First-principles data

* Ba2Rh [P-3m1], neutral Ba vacancy (site 1 of 3), 36-atom cell: HSE06 average DOS within approximately ±0.4 eV of the Fermi level 0.558 states/eV per atom
* InSb (indium antimonide): HSE06 V/N 35 A^3/atom; vs experimental value: volume = 34.12 Å³/atom (diffraction)
* NpSO5, isolated sheet, under an in-plane biaxial strain of +3.6%: PBEsol magnetic moment 0.1 Bohr magnetons per atom
* TlUTe2Br [P2_1/m]: r2SCAN+rVV10 m*_DOS (electrons) 4.4 m₀, effective conduction band density of states (300 K) 2.3e+20 cm⁻³, CB1–CB2 separation within the CBM spin channel 0.10 eV, opposite-spin CB edge relative to the overall CB minimum 1.06 eV, valence-band hole effective mass 1.0 m₀, density of states effective mass of holes 1.5 m₀